Computed values

formula; symmetry; system; theory; remark; result; experimental value
NaCaBi; F-43m; carriers: electrons, per-atom: 0.1; r²SCAN; -; "superconducting critical temperature T_c with 0.1 added electrons per atom in r2SCAN 0.0 K; r2SCAN superconducting transition temperature from anisotropic theory with 0.1 added electrons per atom 0.0 K; r2SCAN electron-phonon coupling constant λ at a doping of 0.1 electrons per atom 0.28; logarithmic moment ω_log of the r2SCAN Eliashberg spectral function at a doping level of 0.1 e⁻/atom 10.9 meV"; -
Cu3Te2S; Cmcm; -; r²SCAN; -; formation energy from the elements -0.14 eV per atom; -
Rb₂PaI₂Br₄; I4/mmm; -; r²SCAN+rVV10; -; "magnitude of the I quadrupole coupling constant 87.9 MHz; highest pure quadrupole resonance frequency of iodine 26.4 MHz; electric field gradient V_zz at Br 2.32 ×10²¹ V/m²; Br-site field-gradient asymmetry parameter 0.88; magnitude of the Br quadrupole coupling constant 17.3 MHz; highest pure quadrupole resonance frequency of bromine 9.70 MHz"; -
CaPtInSn; Amm2; -; r²SCAN; metallic, and in good metals electrons carry most of the heat; "Pugh ratio (K/G) 1.98; longitudinal wave speed c_L 3.86 km s⁻¹; shear sound velocity 2.12 km s⁻¹; average sound speed v_avg 2.37 km s⁻¹; Θ_D 249 K; minimum lattice thermal conductivity 0.56 W/m-K"; -
Cr₄ZnGaN₂; P6̄m2; -; r²SCAN; -; incompressibility 142 GPa; -
NaMgNpCl₆; P3̄1c; -; r²SCAN+rVV10 shifted to the HSE06 gap; -; "direct optical absorption onset E_onset at 1 μm⁻¹ 5.00 eV; computed onset energy in excess of the band gap E_g 1.07 eV; direct optical absorption onset E_onset at 10 μm⁻¹ 5.10 eV; α_dir(589 nm) 0.00 per μm; photovoltaic efficiency limit of a 0.5 μm film from direct optical transitions 0.0 %"; -
(1 0 2) TiVFe₆ surface; P4/mmm; -; r²SCAN; -; specific surface energy 2.63 J m⁻²; -
yellow-phase cesium tin iodide; -; -; SCAN; -; computed minimum direct energy gap 2.40 eV; -
Pt6CdSn; P4/mmm; -; r²SCAN; -; D(E_F) with spin-orbit interaction 0.70 per eV per atom; -
HfZn₃Ga₃; R3̄m; -; r²SCAN; -; incompressibility 88 GPa; -
RbCdCrBr₆; P312; -; r²SCAN+U+rVV10; -; formation energy from the elements -1.21 eV per atom; -
Ca3Y; Pm-3m; -; HSE12; -; lowest zone-center optical phonon frequency (negative if imaginary) 118.1 cm⁻¹; -
Ga₆BN₂As₅; Cm; -; PET-OMat-S (machine-learned potential); -; incompressibility 72 GPa; -
CsInMo2O8; P-3m1; on the lattice of RbInMo2O8; r²SCAN; -; lowest zone-center optical phonon frequency (negative if imaginary) -66.48 cm⁻¹; -
spinel MgSc2Se4; Fd-3m; Mg on Sc's site, in the growth that favours it most; r²SCAN with HSE06 band edges; further charges may be stable; "formation energy at the VBM for charge state 0 1.11 eV; formation energy at the VBM for charge state -1 1.28 eV"; -
praseodymium oxybromide; P4/nmm; point defect Prᵢ; r²SCAN+rVV10 with HSE06 band edges; 4f levels left out; "charge-state transition level (+3/+2) referenced to the VBM 2.75 eV; charge-state transition level (+3/+2) under the CBM 2.78 eV; charge-state transition level (+2/+1) referenced to the VBM 3.37 eV; charge-state transition level (+2/+1) under the CBM 2.15 eV; charge-state transition level (+1/0) referenced to the VBM 3.94 eV; charge-state transition level (+1/0) under the CBM 1.59 eV"; -
MgZnSc₄Se₈; F4̄3m; +1% (001) biaxial strain; HSE06; -; computed E_g^dir 1.456 eV; -
Nb3Mn3C; I41md; double counting: fixed, bands: pbesol, kelvin: 600; PBEsol+DMFT at 600 K with a fixed double counting; -; relative DMFT spectral weight of the magnetic ions at the poorer gap edge (taken as 0 for no gap or a gap set by a wide band) 0.00 %; -
Sc₂ZnSi₂; C2/m; -; r²SCAN; -; "bare intraband plasma frequency ħω_p 2.70 eV; smallest principal Drude plasma energy ħω_p 2.54 eV; ħω of the lowest plasmon 15.88 eV; percentage of solar radiation absorbed by an opaque slab 47 %; visible light transmittance of a 10 nm film 25 %; spectral width of the hyperbolic regime 0.00 eV"; -
nickel germanide; P6₃/mmc; -; r²SCAN; -; formation energy from the elements -0.24 eV per atom; -
Ag₆GeF₁₂; R3̄; -; HSE06; -; magnitude of the largest Ag magnetic moment within atomic spheres 0.22 μB; -
TiNb₃CN₃; P3m1; uniaxial strain ∥ [112̄0]: -3.6%; MS2; -; computed band gap 0.00 eV; -
SrTi(BO₃)₂; R3̄; -; r²SCAN; -; "elastic stiffness C11 288 GPa; elastic stiffness C12 82.9 GPa; elastic stiffness C13 79.4 GPa; elastic stiffness C33 119 GPa; elastic stiffness C44 36.6 GPa; elastic stiffness C14 17.9 GPa"; -
zinc-blende GaSb; F-43m; +2.25% shear strain between [110] and [001]; PBEsol; without LO-TO splitting; maximum zone-center phonon frequency (no LO-TO splitting) 222 cm⁻¹; GaSb (F-43m): highest zone-centre phonon 226 cm⁻¹ (by Raman scattering, on a bulk sample)
TiV₃W₂; P3̄m1; -; r²SCAN; -; incompressibility 216 GPa; -
CuZn₂WO₆; P2₁/c; -; r²SCAN+U; -; "average atomic basin volume of copper from Bader analysis 9.8 Å³; average atomic basin volume of zinc from Bader analysis 9.2 Å³; average atomic basin volume of tungsten from Bader analysis 8.4 Å³; average atomic basin volume of oxygen from Bader analysis 11.5 Å³"; -
MoPt₄; I4/m; -1% (001) biaxial strain; HSE06; -; "electronic density of states near the Fermi level (within about 0.2 eV) 0.659 states/eV per atom; strain energy 3.951 meV per atom; mean biaxial stress (tension positive) -4.128 GPa"; -
melt-quenched amorphous Ta₀.₃₅Ti₀.₀₇Te₀.₅₈O₂.₁₇; -; -; r²SCAN+rVV10; a learned potential made the glass; "harmonic c_V at 100 K 0.160 J g⁻¹ K⁻¹; harmonic c_V at 150 K 0.227 J g⁻¹ K⁻¹; harmonic c_V at 200 K 0.278 J g⁻¹ K⁻¹; harmonic c_V at 250 K 0.316 J g⁻¹ K⁻¹; harmonic c_V at 300 K 0.344 J g⁻¹ K⁻¹; harmonic c_V at 400 K 0.381 J g⁻¹ K⁻¹"; -
K2GdF6; P-62m; -; r²SCAN; -; "average atomic basin volume of potassium from Bader analysis 18.2 Å³; average atomic basin volume of gadolinium from Bader analysis 13.3 Å³; average atomic basin volume of fluorine from Bader analysis 14.6 Å³"; -
C₇H₉AgF₄O₄S₂; P1̄; -; HSE06; -; "computed minimum direct energy gap 4.33 eV; computed energy gap including spin-orbit interaction 4.27 eV"; -
Hf₈C₅N₃; R3̄m; -; r²SCAN; -; cell volume per atom 12.2 Å³/atom; -
Hf₂Zr₃In₃; Immm; -; r²SCAN; -; "optical dielectric constant (real part, 633 nm) -0.04; ε″(633 nm) 21"; -